DFT results

Q: What does DFT (r2SCAN) give for NiAs-type iron monoantimonide?
A: The 3d-projected electron count per Fe site in the occupied bands is 6.8, the DOS-weighted average of E − EF over occupied Fe 3d states is -2.68 eV, the 5s-projected electron count per Sb site in the occupied bands is 1.7, the DOS-weighted average of E − EF over occupied Sb 5s states is -9.93 eV, the 5p-projected electron count per Sb site in the occupied bands is 3.6 and the DOS-weighted average of E − EF over occupied Sb 5p states is -3.74 eV.

Task: estimate the r²SCAN+rVV10 result for triclinic BaAuI₆ [P-1].
Answer: average volume per atom 40 Å³ per atom

Q: What does DFT (r2SCAN) give for orthorhombic TaFeNiRu [Pmmm]?
A: The volume-normalized absorption cross section of a small nanosphere in water (400–700 nm) is 8.1 μm²/μm³ and the volume-normalized absorption cross section of a small nanosphere in water (700–1350 nm) is 3.2 μm²/μm³.

Task: estimate the hybrid DFT (HSE06) result for trigonal Sr₃MgRe₂N₆ [P-3m1].
Answer: theoretical band gap Eg 2.1 eV

Q: What does DFT (r2SCAN) give for the (113) surface plane of keatite (silica) [P4₃2₁2] (remark: may be polar)?
A: The γ_surf is 1.9 J/m2.
As measured, SiO2 (phase not stated) has a mean surface energy of 0.2577 J/m² (powder, filler surface in air, sum of dispersion and polar components, gravimetric wetting measurement).

Q: What does rVV10 give for a free-standing 2D crystal of monoclinic InSbS₃ [C2/m] (2 layers thick)?
A: The cleavage energy Ecl is 0.3 J/m2.

Task: estimate the DFT (r2SCAN) result for the (010) surface of K2Na2IrO4 [P21/c] (ending in 2 O over 2 Na).
Answer: μ_loc (topmost Ir atoms) 1.12 μ_B

Q: What does r²SCAN with HSE06 band edges give for O_N in monoclinic Ca₅Si₂N₆ [C2/m] (8j, frac. coords. 0.24 0.15 0.86)?
A: The no. of unpaired electrons for defect charge +1 is 0.00, the no. of unpaired electrons for defect charge 0 is 1 and the no. of unpaired electrons for defect charge -1 is 0.00.

Q: What does hybrid DFT (HSE06) give for BiGaGeO5 [C2/c]?
A: The theoretical Eg (direct) is 3.84 eV, the theoretical band gap including spin-orbit coupling is 3.40 eV and the theoretical smallest direct gap including spin–orbit coupling (SOC) is 3.42 eV.

Task: estimate the DFT (r2SCAN) result for YSc2SnC [P4/mmm].
Answer: R at λ = 450 nm 41 %, R at λ = 550 nm 44 %, R at λ = 633 nm 46 % and R at λ = 650 nm 46 %

Q: What does r²SCAN shifted to the HSE06 gap give for PbHF3 [P21/m]?
A: The n at 589 nm along the indicatrix axis 25° from the crystallographic c axis is 1.73, the refractive index along the b axis at 589 nm is 1.75 and the n (λ = 589 nm, E at 12° to a) is 1.79.

Q: What does DFT (LDA) give for orthorhombic germanium monoxide [Cmce]?
A: The direction-averaged hole mass mh (harmonic mean) is 1.151 m0.

Q: What does DFT (r2SCAN) give for Mn3AlC [Pm-3m]?
A: The total magnetic moment per atom is 0.0 μ_B/atom.
Experimentally, it has a net moment of 0.72 μB/atom (extrapolated to 0 K, from the saturation magnetisation, on an induction-melted alloy).

Q: What does DFT (r2SCAN) give for Ba2GeSi [Amm2]?
A: The Im ε_inter at ħω = 0.5 eV is 13, the Im ε_inter at ħω = 0.75 eV is 13, the Im ε_inter at ħω = 1 eV is 16, the Im ε_inter at ħω = 1.25 eV is 8.4, the Im ε_inter at ħω = 1.5 eV is 7.7 and the Im ε_inter at ħω = 2 eV is 11.

Q: What does DFT-PBEsol give for rhombohedral Fe₄CoGe₂ [R-3m]?
A: The unit cell dimension a is 3.966 Å, the c is 17.58 Å, the density is 8.894 g/cm^3 and the average nearest-neighbor distance is 2.419 Å.

Task: estimate the DFT (r2SCAN) result for Sr3Ga3Al2 [Pnma].
Answer: unscreened plasma frequency 2.28 eV, rms electron group velocity at EF 3.49 ×10⁵ m/s, bulk resistivity × electron mean free path 35.3 ×10⁻¹⁶ Ω m², lowest free-carrier plasma energy 1.93 eV, ωp,max 2.63 eV and resistivity–mean free path product along the best axis 25.8 ×10⁻¹⁶ Ω m²

Q: What does DFT (r2SCAN) give for the Ge/Si(111) heterojunction with Al on an interfacial Ge or Si site (2D concentration of 1.95×10¹⁴ atoms per cm²)?
A: The impurity energy at the interface relative to the Si interior is -0.60 eV, the impurity energy at the interface relative to the Ge interior is 0.07 eV and the impurity energy in bulk germanium relative to bulk silicon is -0.68 eV.

Task: estimate the r²SCAN+D3(BJ) result for monoclinic C₇H₈N₄Te [P2₁].
Answer: formation energy from the elements 0.0 eV per atom

Task: estimate the hybrid DFT (HSE06) result for the orthorhombic Cd₃ZnO₄(110) surface [Pmn2₁] (top layer ZnO, then CdO, from the bulk band edges).
Answer: E_vac − E_CBM 5.5 eV

Task: estimate the r²SCAN+rVV10 result for triclinic PoCl₆F₂ [P-1].
Answer: n-type DOS effective mass 1.1 m0, electron effective density of states (Nc) at 300 K 3e+19 cm⁻³, energy difference between the first and second conduction bands 1.31 eV, mh* 5.9 m0, effective hole mass for density of states calculations 8.4 m0 and effective valence band density of states (300 K) 6.1e+20 cm⁻³

Q: What does r²SCAN+rVV10 give for monoclinic C₁₃H₁₆O₃ [P2₁]?
A: The 2p-projected electron count per C site in the occupied bands is 2.8, the barycentre of the filled part of the C 2p band referenced to the valence band edge Ev is -4.32 eV, the 1s-projected electron count per H site in the occupied bands is 0.7, the barycentre of the filled part of the H 1s band referenced to the valence band edge Ev is -4.97 eV, the 2p-projected electron count per O site in the occupied bands is 4.6 and the barycentre of the filled part of the O 2p band referenced to the valence band edge Ev is -3.74 eV.

Task: estimate the PBEsol+DMFT result for the monoclinic BaRu₂O₈(110) surface [C2/m] (thickness t = 9.4 Å).
Answer: maximum long-time d-shell magnetic moment in the paramagnetic phase 0.616 μ_B and largest instantaneous d-shell magnetic moment 1.733 μ_B

Task: estimate the PET-OMat-S (machine-learned potential) result for rhombohedral Ga₂Al₅P₄Sb₃ [R3m].
Answer: lowest optical phonon frequency at Γ (imaginary shown as negative) 32.63 cm⁻¹, mean κ_lat (T = 300 K) 12.88 W/(m K), κ_lat ⊥ c at 300 K 15.67 W/(m K), κL,c(300 K) 7.310 W/(m K) and orientation-averaged phonon thermal conductivity at 300 K for isotopically pure material 13.01 W/(m K)

Q: What does DFT (r2SCAN) give for monoclinic K₂Er₄Cu₄S₉ [C2/m]?
A: The VB1–VB2 splitting is 0.01 eV.

Q: What does HSE06 + spin-orbit coupling give for n-type carriers in cubic magnesium hexafluorogermanate [Fm-3m]?
A: The S (900 K, doping 1e+18 cm⁻³) is -566 μV/K, the S (900 K, doping 1e+19 cm⁻³) is -369 μV/K and the S (900 K, doping 1e+20 cm⁻³) is -182 μV/K.

Task: estimate the r²SCAN+U result for O3-LCO (temperature: 300, grain: 20).
Answer: lattice thermal conductivity along the most conductive direction at 300 K (BTE, r2SCAN+U) 41.18 W/(m K), average lattice thermal conductivity of the isotopically pure crystal at 300 K (BTE, r2SCAN+U) 30.71 W/(m K), r2SCAN+U BTE 4ph share of heat-carrying phonon scattering at T = 300 K 15.0 %, r2SCAN+U BTE phonon MFP at 50% thermal conductivity accumulation at 300 K 29.5 nm, r2SCAN+U phonon thermal conductivity in the a direction at 300 K from Boltzmann transport theory 41.18 W/(m K) and lattice thermal conductivity along the b axis at 300 K (BTE, r2SCAN+U) 41.18 W/(m K)
When it is measured, the thermal conductivity is 4 W/(m K) (polycrystal, 280 K, steady-state).

Task: estimate the r²SCAN+rVV10 result for SbH3F8 [P21].
Answer: nearest-neighbour H–F distance 0.94 Å and nearest-neighbour Sb–F distance 1.86 Å

Task: estimate the DFT (r2SCAN) result for tetragonal CuZn₂AlS₄ [I-42m].
Answer: ordinary refractive index 2.396 and refractive index for polarisation parallel to the c-axis 2.386

Q: What does r²SCAN+rVV10 give for trigonal Ba₃In₂SnBi₆ [P-3m1]?
A: The DOS(EF) is 0.42 per eV per atom.

Q: What does r²SCAN+rVV10 with HSE06 band edges give for P_Cd in chalcopyrite cadmium tin phosphide [I-42d] (under the most favorable growth conditions for the defect)?
A: The midgap formation energy is 1.95 eV.

Q: What does DFT (r2SCAN) give for cubic YCu₃Pt₄O₁₂ [Im-3]?
A: The formation energy from the elements is -1.0 eV per atom.

Task: estimate the DFT (r2SCAN) result for Pt_Ni in tetragonal IrNi₂ [I4/mmm] (1 in every 18 substituted).
Answer: unit cell dimension a 2.632 Å, c 10.41 Å, average bond length at the dopant site (12 nearest neighbors) 2.602 Å and relative variation of the volume per atom 1.786 %